First-principles data

Formula & Symmetry & Case & Functional & Remark & Result & lab value \\
\hline
rocksalt MgO & - & In–vacancy pair moving on the Mg sublattice, 1- charge state & CCSD(T) embedded in RPA+ & this method missed its lab check & barrier to long-range migration in 3D 2.38 eV & - \\
Ba$_2$GeAs$_2$ & #14 & (010) face, terminated by Ba over Ba and 2 As, from the bulk band edges & HSE06 & - & E$_{vac}$ − E$_{CBM}$ 1.86 eV & - \\
rhombohedral Ca$_3$SiO$_5$ & - & (11$\bar{2}$0) face & r²SCAN & - & surface energy σ 1.37 J/m^2 & - \\
cubic CsPbF3 & Pm-3m & - & r²SCAN & - & ⟨ε$_∞$⟩ 2.838; static refractive index n(0) averaged over directions 1.685; extraordinary minus ordinary refractive index 0.000 & refractive index = 1.599 (powder, at 589 nm, grain immersion) \\